Calculated properties

Calculations on tetragonal CdTe2Zn (P-4m2, No. 115) with PET-OMAD-S (machine-learned potential) yield a lowest optical phonon at the zone centre (negative if imaginary) of 44.14 cm⁻¹, a mean linear thermal expansion coefficient at 300 K of 6.713 10⁻⁶/K, a mean Grüneisen parameter at 300 K of 0.663, a heat capacity at constant pressure at 300 K of 97.20 J/(mol K) and an entropy at 298.15 K of 176.64 J/(mol K).
With GGA-PBEsol, we obtain for L21 AlNbRu2 a lowest optical phonon at the zone centre (negative if imaginary) of 203.3 cm⁻¹, a mean linear thermal expansion coefficient at 300 K of 6.091 10⁻⁶/K, a mean Grüneisen parameter at 300 K of 1.749, a heat capacity at constant pressure at 300 K of 91.36 J/(mol K) and an entropy at 298.15 K of 103.20 J/(mol K).
With PET-OMAD-S (machine-learned potential), we obtain for FeSi-type GaPd a lowest optical phonon at the zone centre (negative if imaginary) of 93.82 cm⁻¹, a mean linear thermal expansion coefficient at 300 K of 14.31 10⁻⁶/K, a mean Grüneisen parameter at 300 K of 2.236, a heat capacity at constant pressure at 300 K of 49.18 J/(mol K) and an entropy at 298.15 K of 73.06 J/(mol K).
When RuSe2 (Pa-3) at ambient pressure is measured, the linear thermal expansion coefficient is 8.87 10⁻⁶/K (powder, 298 K, X-ray diffraction), the heat capacity is 69.96 J/(mol K) (powder, 298.15 K, adiabatic calorimetry) and the standard entropy is 80.61 J/(mol K) (powder, 298.15 K, adiabatic calorimetry). Calculations on cubic RuSe2 (at 4.5 GPa) with GGA-PBEsol yield a lowest optical phonon at the zone centre (negative if imaginary) of 138.0 cm⁻¹, a mean linear thermal expansion coefficient at 300 K of 5.958 10⁻⁶/K, a mean Grüneisen parameter at 300 K of 1.467, a heat capacity at constant pressure at 300 K of 68.46 J/(mol K) and an entropy at 298.15 K of 77.70 J/(mol K).
Calculations on Ir3Ag (P4/mmm) with GGA-PBEsol yield a lowest optical phonon at the zone centre (negative if imaginary) of 99.75 cm⁻¹, a mean linear thermal expansion coefficient at 300 K of 7.507 10⁻⁶/K, a mean Grüneisen parameter at 300 K of 2.229, a heat capacity at constant pressure at 300 K of 99.20 J/(mol K) and an entropy at 298.15 K of 142.88 J/(mol K).
Calculations on tetragonal GeSi3 (P-4m2, No. 115) with GGA-PBEsol yield a lowest optical phonon at the zone centre (negative if imaginary) of 116.9 cm⁻¹, a mean linear thermal expansion coefficient at 300 K of 3.171 10⁻⁶/K, a thermal expansion coefficient across the c axis at 300 K of 3.110 10⁻⁶/K, a thermal expansion coefficient along the c axis at 300 K of 3.292 10⁻⁶/K, a mean Grüneisen parameter at 300 K of 0.498 and a heat capacity at constant pressure at 300 K of 83.20 J/(mol K).
With GGA-PBEsol, we obtain for tetragonal Al2NP (P-4m2, No. 115) a lowest optical phonon at the zone centre (negative if imaginary) of 210.1 cm⁻¹, a mean linear thermal expansion coefficient at 300 K of 3.693 10⁻⁶/K, a mean Grüneisen parameter at 300 K of 0.646, a heat capacity at constant pressure at 300 K of 76.12 J/(mol K) and an entropy at 298.15 K of 67.72 J/(mol K).
With GGA-PBEsol, we obtain for tetragonal Cd3STe2 (I-4m2, No. 119) a lowest optical phonon at the zone centre (negative if imaginary) of 30.45 cm⁻¹, a mean linear thermal expansion coefficient at 300 K of 4.486 10⁻⁶/K, a mean Grüneisen parameter at 300 K of 0.487, a heat capacity at constant pressure at 300 K of 144.48 J/(mol K) and an entropy at 298.15 K of 264.54 J/(mol K).
Experimentally, CTa (B1 (NaCl), Fm-3m) has a linear thermal expansion coefficient of 6.3 10⁻⁶/K (MC_x). Experimentally, CTa (Fm-3m) has a linear thermal expansion coefficient of 6.7 10⁻⁶/K (ceramic, mean up to this temperature). Experimentally, CTa (cubic, Fm-3m) has a heat capacity of 36.6 J/(mol K). Experimentally, CTa (face-centred cubic, Fm-3m) has a linear thermal expansion coefficient of 6.61 10⁻⁶/K. With PET-OMAD-S (machine-learned potential), we obtain for WC-type CTa a lowest optical phonon at the zone centre (negative if imaginary) of 445.1 cm⁻¹, a mean linear thermal expansion coefficient at 300 K of 6.602 10⁻⁶/K, a thermal expansion coefficient across the c axis at 300 K of 5.703 10⁻⁶/K, a thermal expansion coefficient along the c axis at 300 K of 8.400 10⁻⁶/K, a mean Grüneisen parameter at 300 K of 1.823 and a heat capacity at constant pressure at 300 K of 39.96 J/(mol K).
As measured, MgCO3 (R-3c) has a linear thermal expansion coefficient of 11 10⁻⁶/K (calcite type, mean, one-third of volume expansion), a Grüneisen parameter of 1.35 (single crystal, 298 K, thermodynamic, with Hill average bulk modulus), a heat capacity of 75.5 J/(mol K) (298.15 K, evaluated table of thermochemical data) and a standard entropy of 65.7 J/(mol K) (298 K). Calculations on magnesite (MgCO3) (R-3c) with GGA-PBEsol yield a lowest optical phonon at the zone centre (negative if imaginary) of 213.5 cm⁻¹, a mean linear thermal expansion coefficient at 300 K of 10.87 10⁻⁶/K, a mean Grüneisen parameter at 300 K of 1.321, a heat capacity at constant pressure at 300 K of 76.50 J/(mol K) and an entropy at 298.15 K of 65.45 J/(mol K).
Calculations on NaTiS2 (R-3m) with PET-OMAD-S (machine-learned potential) yield a lowest optical phonon at the zone centre (negative if imaginary) of 151.8 cm⁻¹, a mean linear thermal expansion coefficient at 300 K of 15.59 10⁻⁶/K, a thermal expansion coefficient across the c axis at 300 K of 17.47 10⁻⁶/K, a thermal expansion coefficient along the c axis at 300 K of 11.83 10⁻⁶/K, a mean Grüneisen parameter at 300 K of 1.382 and a heat capacity at constant pressure at 300 K of 92.48 J/(mol K).
Calculations on rhombohedral FOY with GGA-PBEsol yield a lowest optical phonon at the zone centre (negative if imaginary) of 135.7 cm⁻¹, a mean linear thermal expansion coefficient at 300 K of 11.61 10⁻⁶/K, a mean Grüneisen parameter at 300 K of 1.882, a heat capacity at constant pressure at 300 K of 63.18 J/(mol K) and an entropy at 298.15 K of 62.52 J/(mol K).